HSE06 predicts that SrZnAl2O5 [C2, No. 5] has a computed Eg (direct) of 4.676 eV.
LDA gives WMo3SSe7 [P3m1, No. 156] a computed Eg (direct) of 0.874 eV.
HSE06+D3 gives 2H-gallium(II) sulfide (applied [11-20]–[1-100] shear of +2.25%) a computed Eg (direct) of 2.802 eV, a hole effective mass (harmonic mean over directions) of 0.542 m0, a strain energy of 1.535 meV/atom and a τ_shear of 1.002 GPa. When unstrained GaS (P63/mmc) is measured, the smallest direct gap is 2.92 eV (modulated reflectance at room temperature).
GW (G0W0@HSE06) predicts that Ga4GeP2Se [I-42m] has a computed Eg (direct) of 2.124 eV.
HSE06+D3 gives YAlCl6 [C2, No. 5] a computed Eg (direct) of 6.051 eV.
HSE06 predicts that MgAg2SnTe4 [I-4, No. 82] (uniaxial strain ε = +1.2% along [100]) has a computed Eg (direct) of 1.117 eV, a strain energy of 0.352 meV/atom and a uniaxial stress (tension positive) of 0.282 GPa.
HISS predicts that a nanosheet of ordered Sn0.5Ge0.5Se [P2_1/m, No. 11] (1 monolayer) has a computed Eg (direct) of 2.063 eV.
RS-DDH gives Cu3Ga3SiSe8 [P-4, No. 81] a computed Eg (direct) of 1.840 eV.
PBEsol predicts that Ag2SbInTe4 [C2, No. 5] (lattice fixed to that of Ag2SbGaTe4) has a computed Eg (direct) of 0.845 eV.
HSE06 gives Li4SrSb2 [R-3m, No. 166] (applied [1-100]–[0001] shear of +1.5%) a computed Eg (direct) of 2.054 eV, a strain energy of 0.330 meV/atom and a τ_shear of 0.305 GPa.
DSH predicts that CsZnAlF6 [P312] has a computed Eg (direct) of 12.44 eV.
GW (G0W0@r2SCAN) gives Al2BP2As [P3m1, No. 156] a computed Eg (direct) of 2.239 eV.
PBEsol gives Na3As-type sodium phosphide a computed Eg (direct) of 0.438 eV.
rSCAN predicts that BeCd2ZnTe4 [R3m, No. 160] (biaxially strained by +2% in the (0001) plane) has a computed Eg (direct) of 1.428 eV.
HSE12s gives GaMoO4F [P4/nmm, No. 129] (at 12 GPa) a computed Eg (direct) of 5.177 eV.
r2SCAN+D3(BJ) gives a nanosheet of HfZrTi2S8 [C2/m, No. 12] (2 ML) a computed Eg (direct) of 0.689 eV.